Simulation summary

We ran optB86b-vdW on Al1 Pt3 (space group Pm3̄m) and found that its lowest optical phonon at the zone centre (negative if imaginary) is 97.04 cm⁻¹.
We ran r²SCAN+rVV10 with HSE06 band edges on an aluminum-site vacancy (VAl) in Al2 Si1 Te1 (space group I4̄2d) (in the growth that favours it most) and found that its formation energy with Fermi level in mid gap is 2.47 eV.
We ran r²SCAN on CuBO2 (space group I-42d) (at 600 K) and found that its median free path (heat carriers) is 0.91 nm, its median speed (heat carriers) is 3.2 km/s and its median lifetime (heat carriers) is 0.27 ps.
When Sr2Ga2Sn3 (space group C2/m) is calculated with r²SCAN, the states at the Fermi level is 0.31 per eV per atom.
When CaTa2O6 (space group P42/mnm) is calculated with r²SCAN, the rms displacement along one axis at 0 K (Ca) is 0.047 Å, the rms displacement along one axis at 0 K (Ta) is 0.029 Å and the rms displacement along one axis at 0 K (O) is 0.056 Å.
We ran PBEsol on a (112̄0)-oriented Al3 In2 P4 Sb1 surface (space group R3m) (4.1 Å film) and found that its surface electron affinity is 3.75 eV.
When a (010)-oriented Ag1 Ca1 Ge2 O6 surface (space group C2/c) (2 O termination above Ag, from the bulk band edges) is calculated with HSE06, the surface ionization energy is 7.49 eV.
When BaGdO2F (space group Imma) is calculated with an estimate of Ce³⁺'s light (r²SCAN+U ΔSCF and a learned potential's force constants), the estimated Stokes shift of Ce³⁺ is 0.24 eV and the estimated width of each of Ce³⁺'s two emission bands at 300 K is 210 meV.
We ran r²SCAN on Bi2 Ca1 Zr1 (space group R3̄m) and found that its lowest optical phonon at the zone centre (negative if imaginary) is 86.47 cm⁻¹.
When a defect pair of an oxygen-site vacancy and a silicon-site vacancy (VO–VSi) in zircon-type ZrSiO₄ is calculated with PBE0 (remark: v_O–v_Si can rearrange into a lower defect), the transition level above valence band (-2/-3) is 6.15 eV.
When Cd3 Ge1 Li2 S2 Se1 Te3 (space group P1) is calculated with r²SCAN+rVV10, the density is 4.95 g/cm³ and the cohesive energy is 3.02 eV/atom.
We ran r²SCAN+U on Ca1 Cr1 O7 P2 (space group P1̄) and found that its quadrupole coupling size (Cr) is 8.58 MHz and its highest NQR line (Cr) is 4.58 MHz.
We ran r²SCAN on Ga1 Pt12 Sn3 (space group P4/mmm) and found that its interband ε2 (0.5 eV) is 15, its interband ε2 (0.75 eV) is 14, its interband ε2 (1 eV) is 20, its interband ε2 (1.25 eV) is 31, its interband ε2 (1.5 eV) is 31 and its interband ε2 (2 eV) is 44.
We ran HSE06 on Al2Se3 (space group Pna21) (-0.8% uniaxial strain along [100]) and found that its computed band gap is 1.91 eV. Experiment gives unstrained Al2Se3 (wurtzite, P63mc) a band gap of 3.1 eV (298 K).
We ran r²SCAN on Ni1 Ta2 V3 (space group R3̄m) and found that its lowest optical phonon at the zone centre (negative if imaginary) is 129.3 cm⁻¹.
When Ga3 Ge2 In3 Zn1 (space group P6̄2m) is calculated with r²SCAN, the quadrupole coupling size (In) is 53.2 MHz, the highest NQR line (In) is 8.38 MHz, the field gradient Vzz (Ga) is -0.47 ×10²¹ V/m², the field gradient's asymmetry (Ga) is 0.92, the quadrupole coupling size (Ga) is 1.95 MHz and the highest NQR line (Ga) is 1.10 MHz.
When K1 Na1 O4 Ru1 (space group Pna2₁) is calculated with r²SCAN (remark: the crystal is unstable), the energy to give off O2 is 0.84 eV per molecule.
We ran r²SCAN on Cu3 Sc1 (space group Pm3̄m) and found that its density is 6.85 g/cm³, its cohesive energy is 3.95 eV/atom and its states at Fermi level is 0.61 per eV per atom.
When Cu vacancy in Cu2MgSnSe4 (space group I-4) (site 2c at 0 0.5 0.25, in the growth that favours it most) is calculated with r²SCAN with HSE06 band edges, the formation energy with Fermi level at valence band top (charge 0) is 0.87 eV and the formation energy with Fermi level at valence band top (charge -1) is 0.92 eV.
When S3 Ta2 (space group P6₃22) is calculated with r²SCAN, the mean electron mass is 0.70 electron masses.
We ran r²SCAN+rVV10 with HSE06 band edges on orthorhombic Ca₂GeO₄(010) on tetragonal ZrO₂(100) and found that its valence offset (film less substrate) is -0.178 eV and its conduction offset (film less substrate) is -0.418 eV.
When Hf1 O6 Sc2 Sr1 (space group R3) is calculated with HSE06, the lowest optical phonon at the zone centre (negative if imaginary) is 113.7 cm⁻¹.
When a neutral yttrium-site vacancy (VY) in N2 Sc1 Y1 (space group R3̄m) (28-atom cell) is calculated with LDA (remark: doubtful: the moment doesn't fit the electron count, so bands are partly filled on this k-mesh), the net spin moment of the cell is 0.727 μB and the largest spin moment on one atom is 0.101 μB.
We ran r²SCAN+U on o-thulium manganite and found that its electron density of states mass is 1.9 m_e, its effective density of conduction states at 300 K is 6.4e+19 per cm³, its distance to the next conduction band of its spin is 0.34 eV, its distance to the conduction bottom of the other spin is 1.90 eV, its hole mass is 2.5 m_e and its hole density of states mass is 2.7 m_e.